Computed values

[GGA-PBEsol] CuAl2SbSe2 in I-4m2: lowest optical phonon frequency at Γ (imaginary shown as negative) = 51.34 cm-1, average κ_L at 300 K = 7.539 W m⁻¹ K⁻¹, in-plane (⊥ c) lattice thermal conductivity at 300 K = 8.788 W m⁻¹ K⁻¹, mean phonon thermal conductivity κ_ph at 300 K, excluding phonon-isotope scattering = 7.646 W m⁻¹ K⁻¹
[r²SCAN+rVV10 with HSE06 band edges] Y2TeSe2 in Immm, V_Y, in the growth limit that most favours this defect: defect formation enthalpy with the Fermi energy at midgap = 2.81 eV
[r²SCAN] La2Ni3–6H-SiC (0001) interface: interfacial energy σ = 0.96 J m-2
[LDA] Co3Pt5 in P4/mmm: N(E) within ~0.2 eV of E_F = 1.001 states/eV per atom, spin polarization ratio near the Fermi energy = -48.45 %, largest local magnetic moment (spin contribution) = 1.927 μB
[r²SCAN with HSE06 band edges] Mg on Si(110) (remark: this method failed a lab check: a barrier's change between two contacts on one III–V crystal; this method failed a lab check: a barrier's change between two nitrides or other such compounds on Si or Ge): Schottky barrier Φ_n = 0.478 eV, Schottky barrier Φ_p = 0.641 eV; vs measured: Mg on Si: Schottky barrier for electrons = 0.4 eV (n-type), Schottky barrier for holes = 0.56 eV (single crystal, (111) face, p-type, C-V)
[r²SCAN] BiVO2(SeO3)2 in P2_1/c: calculated band gap = 2.53 eV
[r²SCAN+rVV10] a-Si-H (45 at.% H, balance Si, mass density 2.042 g cm⁻³) (remark: a learned potential made the glass; this method failed its lab check; its conductivities tend to be low): AF thermal conductivity at 100 K = 0.329 W m⁻¹ K⁻¹, AF thermal conductivity at 150 K = 0.415 W m⁻¹ K⁻¹, AF thermal conductivity at 200 K = 0.473 W m⁻¹ K⁻¹, AF thermal conductivity at 250 K = 0.514 W m⁻¹ K⁻¹, AF thermal conductivity at 400 K = 0.579 W m⁻¹ K⁻¹, AF thermal conductivity at 500 K = 0.599 W m⁻¹ K⁻¹
[r²SCAN] La3Pt2Ga4 in C2/m: ε_2 at 0.5 eV excluding the intraband (Drude) term = 43, ε_2 at 0.75 eV excluding the intraband (Drude) term = 37, ε_2 at 1 eV excluding the intraband (Drude) term = 39, ε_2 at 1.25 eV excluding the intraband (Drude) term = 35, ε_2 at 1.5 eV excluding the intraband (Drude) term = 29, ε_2 at 2 eV excluding the intraband (Drude) term = 19
[r²SCAN] Zr2Ta2C3 in C2/m, C_i: binding energy E_b of one inserted C atom = 0.74 eV, lattice volume expansion due to a single carbon interstitial = -0.6 Å³, C-induced change in net cell magnetic moment (one atom added) = 0.00 μB
[r²SCAN with HSE06 band edges] Ag3P11 in Cm, Ag vacancy, site 2a at 0 0 0, in the growth that favours it most (remark: From another starting structure this defect rearranged the whole cell, so a lower form exists, its energies are upper limits, and its levels may be wrong): formation energy at the VBM for charge state 0 = 0.95 eV, formation energy at the VBM for charge state -1 = 0.99 eV
[r²SCAN] Ag3FeF8 (100) surface in P1, terminated by 4 F over Ag2Fe: work function = 8.33 eV
[r²SCAN] YCo3Si2 in P6/mmm: N(E_F) = 0.40 per eV per atom
[G0W0@r²SCAN] Sc2I3 in C2/m: calculated fundamental band gap from G₀W₀ = 1.09 eV
[r²SCAN with HSE06 band edges] GaAlF6 in R-3, V_F: emission FWHM at 300 K for hole capture in charge state 0 = 0.95 eV
[r²SCAN+U] iseite (Mn2Mo3O8): spin magnetic moment μ_S on the manganese atom = 4.17 μB, spin magnetic moment μ_S on the molybdenum atom = 0.03 μB; vs measured: ordered moment = 4.2 μB (for Mn, 2 K, neutron powder diffraction)
[r²SCAN with HSE06's shift] amorphous La52Hf48 oxide (remark: a learned potential made the glass): calculated Tauc bandgap E_g = 5.391 eV, index of refraction at 633 nm = 2.053